Calculated properties

compound  symmetry  case  theory  remark  result  lab value
CaGaGe  P63/mmc  -  r²SCAN  -  Drude plasma frequency 2.2 eV; Fermi-surface rms of the electron group velocity 0.41 ×10⁶ m/s; D(E_F) including both spins 0.26 per eV per atom; electron-phonon coupling strength 0.84; transport electron-phonon coupling constant 0.62; energy below which phonons contribute 50% of the transport coupling constant λ_tr 7.2 meV  -
Ag3Au2Zn  Cmmm  -  r²SCAN  -  principal component of the electric field gradient at the zinc site 2.03 ×10²¹ V/m²; η_Q(Zn) 0.21; magnitude of the Zn quadrupole coupling constant 6.00 MHz; highest nuclear quadrupole resonance frequency of zinc 1.78 MHz  -
CuNb2O6  C2  at 300 K  r²SCAN  -  median heat-carrier MFP 7.4 nm; median group velocity of heat-carrying phonons 2.9 km/s; median phonon scattering time for heat-carrying modes 2.5 ps  -
Li2PtH6  Fm-3m  -  r²SCAN  -  mean on-site force constant Φ_ii of Li 22 N/m; mean on-site force constant Φ_ii of Pt 592 N/m; mean on-site force constant Φ_ii of H 105 N/m  -
non-crystalline La–Hf–Zr–O–N (15.7 at.% La, 13.3 at.% Hf, 11.3 at.% Zr, 34.1 at.% O and 25.7 at.% N)  -  -  r2SCAN+rVV10  a learned potential made the glass  mass density 7.08 g/cm^3  -
monoclinic Y2WO6  -  -  the Bethe-Salpeter equation (on r2SCAN's bands)  -  BSE-calculated electron–hole binding energy of the lowest-lying spin-singlet exciton 1.253 eV; ΔE_ST 365.1 meV; f_osc (first bright exciton, optimal polarization) 1.0 per nm³; total oscillator strength per unit volume of the lowest-energy bright exciton 0.35 per nm³; energy of the first non-dark singlet exciton relative to the lowest singlet 8 meV; splitting between the lowest singlet and the lowest bright exciton 319 meV  -
Ba5Sn3  I4/mcm  -  r2SCAN + SOC  The undoped crystal's own electrons and holes change the coefficient by 10 μV/K or more up to 10²⁰ per cm³ at 300 K, up to 10²⁰ at 600 K and up to 10²¹ at 900 K, and the second set's often at heavier doping and lower temperature too. Those values hang on the overlap, and on giving electrons and holes the same relaxation time. r2SCAN can close a real gap. HSE06 gives these bands no gap  intrinsic a-axis conductivity per unit relaxation time (σ_a/τ) at room temperature 17 ×10¹⁸ per Ω m s; intrinsic a-axis conductivity per unit relaxation time (σ_a/τ) at T = 600 K 23 ×10¹⁸ per Ω m s; intrinsic a-axis conductivity per unit relaxation time (σ_a/τ) at T = 900 K 28 ×10¹⁸ per Ω m s; intrinsic c-axis conductivity per unit relaxation time (σ_c/τ) at room temperature 5.9 ×10¹⁸ per Ω m s; intrinsic c-axis conductivity per unit relaxation time (σ_c/τ) at T = 600 K 6.3 ×10¹⁸ per Ω m s; intrinsic c-axis conductivity per unit relaxation time (σ_c/τ) at T = 900 K 7.4 ×10¹⁸ per Ω m s  -
MoOBr2  Immm  -  r2SCAN+U+rVV10  -  first-neighbor distance r(Mo–O) 1.90 Å; first-neighbor distance r(Mo–Br) 2.62 Å  -
La8P3OTe4  R-3m  -  r2SCAN+rVV10  -  volume-normalised absorption cross-section of a small spherical particle in water over 400–700 nm 9.0 μm²/μm³; volume-normalised absorption cross-section of a small spherical particle in water over 700–1350 nm 17 μm²/μm³  -
ferroelectric orthorhombic HfO2  -  vacancy–Ti complex (V_{Hf}–Ti_{Hf})  HSE  Ti_Hf–v_Hf can rearrange into a lower defect  metastable (2-/3-) defect level above the top of the valence band 2.21 eV; metastable (2-/3-) defect level below the bottom of the conduction band 3.87 eV  -
LaUO2Cl2  P4mm  at 600 K  r2SCAN+U  -  median group velocity v_g of the heat carriers in the most thermally resistive direction 1.6 km/s; τ_median of heat carriers along the axis of smallest κ 5.0 ps  -
CdGa4Sb4Se  R3m  vacancy on the Sb sublattice (V_{Sb}), site 3a at 0 0 0.95  r2SCAN+rVV10 with HSE06 band edges  further charges may be stable  (0/-) defect level above the top of the valence band 0.18 eV; (0/-) defect level below the bottom of the conduction band 0.61 eV; (-/2-) defect level above the top of the valence band 0.79 eV; (-/2-) defect level below the bottom of the conduction band 0.01 eV  -
Y2Sc  I4/mmm  -  r²SCAN  -  DOS at the Fermi level 1.06 per eV per atom  -
BiVO3  P21/c  -  r2SCAN+U  -  computed change in the smallest direct energy gap per unit volumetric strain 1.73 eV; slope of ln(magnetic moment) vs. ln(volume) 0.24; bulk modulus 178 GPa  BiVO3 (Pm-3m): bulk modulus 165 GPa (synchrotron powder XRD on decompression in a diamond anvil cell)
LaY3Pt8  P3m1  -  r²SCAN  -  principal component of the electric field gradient at the lanthanum site 0.40 ×10²¹ V/m²; η_Q(La) 0.00; magnitude of the La quadrupole coupling constant 2.00 MHz; highest nuclear quadrupole resonance frequency of lanthanum 0.428 MHz  -
AmO2  I41/amd  -  r²SCAN  -  net magnetization 1.7 Bohr magnetons per atom  -
LiIrO2  R-3m  -  r²SCAN  -  formation energy from the elements -1.2 eV/atom  -
ordered In0.2Ga0.4Al0.4As  I-4m2  -  PET-MAD-S 1.6 (machine-learned potential)  -  formation energy from the elements -0.5 eV/atom  -
Li2PbF6  R3  neutral vacancy on the F sublattice (V_{F}) (site 1 of 2), 36-atom cell  HSE  -  computed widest gap in the density of states around E_F 2.966 eV; computed energy separation between the highest filled and lowest empty states 1.713 eV; total magnetic moment per cell 1 μB; largest single-site spin moment (m_max) 0.189 μB  -
Sc3Cu3Bi4  I-43d  -  r²SCAN  -  formation energy from the elements -0.4 eV/atom  -
YCo2Si2  I4/mmm  -  r2SCAN+rVV10  -  cell volume per atom 14 Å3/atom  -
BaPdCuAl  R3m  -  r²SCAN  -  cell volume per atom 24 Å3/atom  -
LaAu  Cmcm  -  r²SCAN  -  bulk elastic modulus 70 GPa  -
FeNi2  P-62m  substitutional Au impurity at the Fe site (Au_{Fe}) (site 1 of 2), 1 in 9  PBEsol+DMFT  -  largest long-lived d-shell local moment in the paramagnetic state 2.445 μB; largest unscreened (instantaneous) d-shell local moment 2.700 μB  -